Computed values

In$_9$AgNi$_5$ (P31m) by DFT (PBEsol) -> elastic stiffness constant C$_{33}$ 208.9 GPa, elastic stiffness constant C$_{44}$ 52.77 GPa, polycrystalline Poisson's ratio ν (Hill average) 0.296
NbTaO$_5$ (P4/nmm) by DFT (PBEsol) -> elastic stiffness constant C$_{33}$ 176.6 GPa, elastic stiffness constant C$_{44}$ 39.92 GPa, polycrystalline Poisson's ratio ν (Hill average) 0.324, polycrystalline longitudinal elastic wave velocity v$_l$ 5.530 km/s, transverse elastic wave velocity in the polycrystal 2.821 km/s, θ$_D$^el 389.8 K
B2 CoTi by DFT (PBE) -> elastic stiffness constant C$_{33}$ 259 GPa, elastic stiffness constant C$_{44}$ 68.2 GPa, elastic stiffness constant C$_{66}$ 68.2 GPa; vs experiment: C44 = 68 GPa (rectangular parallelepiped resonance)
diopside (MgCaSi$_2$O$_6$) (C2/c) by optB88-vdW -> elastic stiffness constant C$_{33}$ 264 GPa, elastic stiffness constant C$_{44}$ 79.6 GPa, elastic stiffness constant C$_{66}$ 74.9 GPa
Hg$_2$SiS$_4$ (I-4) by DFT (PBEsol) -> elastic stiffness constant C$_{33}$ 42.54 GPa, elastic stiffness constant C$_{44}$ 21.93 GPa, polycrystalline Poisson's ratio ν (Hill average) 0.267, polycrystalline longitudinal elastic wave velocity v$_l$ 3.259 km/s, transverse elastic wave velocity in the polycrystal 1.838 km/s, θ$_D$^el 215.8 K
MgCr2O4 (Cmcm) by revTPSS -> elastic stiffness constant C$_{33}$ 369 GPa, elastic stiffness constant C$_{44}$ 121 GPa, elastic stiffness constant C$_{66}$ 134 GPa
antigorite (Mg$_{48}$Si$_{34}$O$_{147}$H$_{62}$) by BLYP -> elastic stiffness constant C$_{33}$ 183 GPa, elastic stiffness constant C$_{44}$ 62.8 GPa, elastic stiffness constant C$_{66}$ 15.5 GPa
famatinite-type Cu$_3$SbSe$_4$ by SCAN -> elastic stiffness constant C$_{33}$ 84.8 GPa, elastic stiffness constant C$_{44}$ 31.9 GPa, elastic stiffness constant C$_{66}$ 29.7 GPa